Computed values

r2SCAN predicts that Hf2CuAl [P4/mmm] (remark: doubtful) has a Drude plasma energy (along c) of 3.404 eV and a resistivity times mean free path, ρλ (along c) of 24.89 10⁻¹⁶ Ω m².
r2SCAN predicts that Nb2C [P-3m1] (remark: doubtful) has a Drude plasma energy (along c) of 3.344 eV.
r2SCAN gives AlB2-type TiB2 (remark: doubtful) a Drude plasma energy (along c) of 3.498 eV.
PBEsol predicts that Pt2Al3 [P-3m1] (+1.5% biaxial strain in the (0001) plane) (remark: doubtful) has a Drude plasma energy (along c) of 4.354 eV.
PBEsol gives WC-type NbN (remark: doubtful) a Drude plasma energy (along c) of 1.404 eV. Experiment gives NbN (Fm-3m) a plasma energy of 10.6 eV (film, ellipsometry).